MgCoGe (Pnma) / DFT (r2SCAN) / average volume per atom 14.8 A^3/atom
Sr2Cu5Si3 (Ibam, no. 72) / DFT (r2SCAN) / average volume per atom 17.3 A^3/atom
MgZn3Se2Te2 (P3m1, no. 156), at p = 6 GPa / DFT (PBEsol) / average volume per atom 23.9 A^3/atom
C16H10HgN4S4 (C2, no. 5), -2.4% (001) biaxial strain / r2SCAN+D3(BJ) / average volume per atom 11.8 A^3/atom [observed: unstrained C16H10HgN4S4 (C2): volume = 12.51 Å³/atom (105 K, diffraction)]
α-MnMoO4 (C2/m) / optB88-vdW / average volume per atom 14.1 A^3/atom [observed: volume = 14.23 Å³/atom (diffraction)]
Ru2WO7 (P-1, no. 2) / r2SCAN+rVV10 / average volume per atom 10.9 A^3/atom
Pb4Se2STe (Cm) / DFT (r2SCAN) / average volume per atom 30.0 A^3/atom
Ga2AlN3 (P3m1) / hybrid DFT (HSE06) / average volume per atom 11.0 A^3/atom